NpY3Li4Te8 (R-3m) was studied in r²SCAN+rVV10, where its sizes of spin moments (with spin-orbit coupling, Np) equals 3.64 μB and its net spin moment (with spin-orbit coupling) equals 3.88 μB per formula unit.
MnIrP8 (P-1) was studied in DFT (r2SCAN), where its density equals 5.48 g/cm³ and its cohesive energy equals 4.15 eV/atom.
Within DFT-PBEsol, 8H-zinc monosulfide (P63mc) (-0.8% (11-20) biaxial strain) (remark: without LO-TO splitting) is found to have a highest zone-center phonon frequency of 343 cm⁻¹. Experimentally, unstrained ZnS (F-43m) has a highest zone-centre phonon of 277.5 cm⁻¹ (16 K, Raman scattering).
AlInMgF6 (P312) was studied in DFT (r2SCAN), where its vibrational free energy (50 K) equals 56 meV/atom, its vibrational free energy (100 K) equals 53 meV/atom, its vibrational free energy (200 K) equals 39 meV/atom, its vibrational free energy (298 K) equals 18 meV/atom, its vibrational free energy (600 K) equals -86 meV/atom and its vibrational free energy (1000 K) equals -281 meV/atom.
Tc2LaSi2B (P4/mmm) was studied in DFT (r2SCAN), where its interband ε2 (3 eV) equals 11 and its interband ε2 (5 eV) equals 12.
Within TASK, Mg4ZnO5 (R-3m) is found to have a calculated smallest direct gap of 5.364 eV.
Al5Mn24 (I-43m) was studied in DFT (r2SCAN), where its shear modulus equals 61 GPa and its Young's modulus equals 144 GPa.
GaZnTi (P63/mmc) was studied in r²SCAN+D3(BJ), where its formation energy equals -0.41 eV per atom.
Within hybrid DFT (HSE06), RbAs4O6F (P6/mmm) is found to have a calculated least direct gap of 4.83 eV and a calculated band gap with spin-orbit coupling of 4.66 eV.
Within hybrid DFT (HSE06), WTi4O11 (C2/m) is found to have a calculated band gap of 3.18 eV.
Within r²SCAN+rVV10, WCu2Te4 (I-42m) is found to have a field gradient Vzz (Te) of 10.2 ×10²¹ V/m² and a field gradient's asymmetry (Te) of 0.95.
Within r²SCAN+D3(BJ), S (Pnnm) (+2.4% biaxial strain in the (010) plane, other dimensions held) is found to have a mean distance to the nearest neighbour of 2.051 Å, a shortest distance from S to its first shell of neighbours of 2.050 Å and a longest distance from S to its first shell of neighbours of 2.053 Å.